compound & space group & method & remark & result & experimental value \\
\hline
NbBeB4 & Cmmm & r2SCAN & - & calculated band gap 0.00 eV & - \\
SnO2 & P2/m & LDA & - & electronic permittivity 4.27; lowest optical vibration at Γ 56 cm⁻¹; highest vibration at Γ, with the longitudinal shift 753 cm⁻¹; total width of the hyperbolic ranges 373 cm⁻¹ & SnO2 (P42/mnm): electronic permittivity 4.1 (approximate value) \\
CeNi3Te6 & R-3 & r2SCAN & - & density 6.52 g/cm³; energy above competing phases 164 meV/atom; cohesive energy 3.61 eV/atom; states at Fermi level 0.69 per eV per atom & - \\
Al4SbAs3 & P-43m & LDA & - & energy of formation -0.40 eV/atom & - \\
InAsAlP3 & P3m1 & PBEsol & - & density 3.820 g/cm³; mean distance to the nearest neighbour 2.395 Å; lattice constant a 4.192 Å; lattice constant c 8.845 Å; mean distance from the As site to its 4 nearest neighbours 2.406 Å & - \\
CsCl-type NiAl & - & PET-MAD-S 1.6 (machine-learned potential) & - & volume 11.7 Å³/atom & volume 11.96 Å³/atom (diffraction) \\
chalcopyrite ZnSnSb2 & - & PET-OMAD-S (machine-learned potential) & without LO-TO splitting & top optical phonon 203 cm-1 & - \\
CaTaN2 & R-3m & r2SCAN & - & density 8.59 g/cm³; energy above competing phases 20 meV/atom; states at Fermi level 0.31 per eV per atom & - \\